| formula | symmetry | case | expt. | method | remark | result |
|---|---|---|---|---|---|---|
| perovskite YTiO3 | Pnma | - | ordered moment 0.77 μB (powder, for Ti, low temperature, neutron diffraction) | B3LYP | - | Ti spin moment 0.68 μB |
| amorphous As45Se55 | - | - | - | r2SCAN+rVV10 | a learned potential made the glass; this method failed its lab check; its conductivities tend to be low | κAF(300 K) 0.154 W/mK; thermal diffusivity at room temperature 0.113 mm²/s |
| monoclinic YbGeI4 | No. 12 | - | - | r2SCAN+rVV10 | - | conduction-band effective mass 0.49 m_e |
| rhombohedral MoTeS | No. 160 | - | - | r2SCAN+rVV10 | - | average QTAIM charge of Mo 1.00 e; average QTAIM charge of Te -0.23 e; average QTAIM charge of S -0.76 e |
| MgAu5Zn2 | Fmm2 | - | - | r²SCAN | - | CIELAB lightness 89; CIELAB a* (+ red, − green) 6; b* (CIELAB color) 11; C* (CIELAB color) 12 |
| MgZn5SSe5 | Pm | - | - | r²SCAN | - | conduction-band effective mass 0.15 m_e |
| RhPdAgIn | F-43m | - | - | r²SCAN | - | intraband plasma frequency 5.27 eV; Fermi velocity vF (rms) 9.61 ×10⁵ m/s; resistivity–mean free path product (ρλ) 17.0 ×10⁻¹⁶ Ω m² |
| PtTe2 on SiGe(110) | - | - | - | r²SCAN | - | specific interface energy γi 0.53 J m-2 |
| KNaPo5 | Cm | - | - | r2SCAN+rVV10 | - | electric field gradient (EFG) Vzz at potassium nuclei 0.59 ×10²¹ V/m²; EFG asymmetry parameter η at the K site 0.91; magnitude of e²qQ/h at the K site 0.865 MHz; highest K NQR frequency 0.489 MHz; electric field gradient (EFG) Vzz at sodium nuclei 0.30 ×10²¹ V/m²; EFG asymmetry parameter η at the Na site 0.62 |
| hexagonal La3Y2Ge3 | No. 193 | - | - | r²SCAN | - | DOS at EF 0.60 per eV per atom |
| orthorhombic PtGe3Ni2Si3 | No. 38 | - | - | PBEsol | - | mean atomic volume 14.7 Å³ per atom |
| HfFe5B2 | Immm | - | - | r²SCAN | - | nearest-neighbour Fe–B distance 2.16 angstrom; nearest-neighbour Hf–B distance 2.56 angstrom |
| tetragonal VPt8 | No. 139 | - | - | r²SCAN | - | shear elastic modulus 89 GPa; modulus of elasticity 239 GPa |
| monoclinic Sr2CaUN4 | No. 10 | - | - | r²SCAN | - | conduction-band effective mass 4.50 m_e |
| Sc2MgTiC | P4/mmm | - | - | r²SCAN | - | ⟨V_Bader⟩(Sc) 13.5 Å3; ⟨V_Bader⟩(Mg) 19.8 Å3; ⟨V_Bader⟩(Ti) 25.1 Å3; ⟨V_Bader⟩(C) 18.6 Å3 |
| tetragonal FrBe4As3 | No. 123 | - | - | r²SCAN | - | n-type DOS effective mass 0.37 m_e; effective density of states in the conduction band at room temperature 5.7e+18 cm⁻³; energy separation to the next conduction band 0.82 eV; hole effective mass 0.37 m_e; hole DOS mass mdh 1.4 m_e; effective density of states for holes at room temperature 4.1e+19 cm⁻³ |
| tetragonal YHfRu2 | No. 123 | - | - | r²SCAN | - | elastic tensor component C11 307 GPa; elastic tensor component C12 88.5 GPa; elastic tensor component C13 87.4 GPa; elastic tensor component C33 286 GPa; elastic tensor component C44 60.0 GPa; elastic tensor component C66 59.4 GPa |
| La2Au3GaGe4 | P-4m2 | - | - | r²SCAN | - | average QTAIM charge of La 1.62 e; average QTAIM charge of Au -1.00 e; average QTAIM charge of Ga 0.00 e; average QTAIM charge of Ge -0.06 e |
| Co2P3O10 | C2/c | - | - | r2SCAN+U | has imaginary modes | largest imaginary phonon frequency -171 cm^-1 |
| cubic Mg4B6O12S | No. 217 | 300 K | - | r²SCAN | - | κ_lat 18 W/mK; kL (no isotope scattering) 18 W/mK; κL at 100 nm grain size 8.9 W/mK; phononic thermal diffusivity 7.6 mm²/s; volumetric heat capacity at constant volume 2.33 MJ/(m³ K); heat-capacity-weighted anharmonic linewidth-to-frequency ratio in percent 0.98 |
| cubic MgInGa4S8 | No. 216 | - | - | r²SCAN | without LO-TO splitting | highest-frequency Γ mode without LO–TO splitting 380 cm^-1 |
| monoclinic Be2Si2Bi3Sb | No. 5 | - | - | PBEsol | - | min. optical phonon freq. at Γ (imag. as negative) 53.93 cm^-1 |
| cubic Mg6CrO8 | No. 225 | - | - | r2SCAN+U | - | n-type DOS effective mass 4.5 m_e; effective density of states in the conduction band at room temperature 2.4e+20 cm⁻³; energy of the next same-spin conduction band above the lowest conduction band 2.79 eV; energy offset to the CBM of the other spin channel 1.49 eV; hole effective mass 8.3 m_e; hole DOS mass mdh 9.9 m_e |
| chalcopyrite AgAlS2 | I-42d | Al 2p core level, reference: aluminium, in space group 225 | - | r²SCAN | - | binding energy relative to the valence band maximum 73.29 eV; core-level shift (CLS) 0.59 eV; initial-state CLS -0.60 eV; BE shift due to core-hole screening 1.19 eV |
| Zn2Si2P3Sb | C2 | - | - | AM05 | doubtful: it includes the strain energy of another functional's geometry | formation energy from the elements -0.19 eV per atom |
| C(0001) (P6_3/mmc)/AlF3(0001) (R-3c) | - | - | - | r2SCAN+rVV10 | - | d_min (film–substrate) 3.02 angstrom; interface dipole barrier -0.17 eV |
| LaPtSnSi | P21/m | - | - | r²SCAN | - | DOS at EF 0.34 per eV per atom |
| triclinic CsCuInP6O18 | No. 2 | - | - | HSE06 | - | calculated band gap Eg 4.50 eV |
| orthorhombic Al3P2As | No. 21 | - | - | PBEsol | without LO-TO splitting | highest-frequency Γ mode without LO–TO splitting 436 cm^-1 |
| cubic Cs2LiAsI6 | No. 225 | - | - | r2SCAN+rVV10 shifted to the HSE06 gap | - | direct optical absorption coefficient α at λ = 589 nm 0.00 per μm; η_max of an ideal 0.5 μm thick solar cell (direct transitions only) 10.6 % |
| Aurivillius-phase SrBi2Ta2O9 | Cmc21 | - | volume 13.64 Å³/atom (diffraction) | HSE06 | - | mean atomic volume 14.0 Å³ per atom |
| triclinic MoRh4Pt4 | No. 1 | - | - | r²SCAN | - | intraband plasma frequency 3.94 eV; Fermi velocity vF (rms) 2.88 ×10⁵ m/s; resistivity–mean free path product (ρλ) 10.0 ×10⁻¹⁶ Ω m²; lowest free-carrier plasma energy 3.55 eV; maximum plasma energy ħω_p 4.19 eV; electrical resistivity times electron mean free path (ρ·λ) for transport along the best axis 9.12 ×10⁻¹⁶ Ω m² |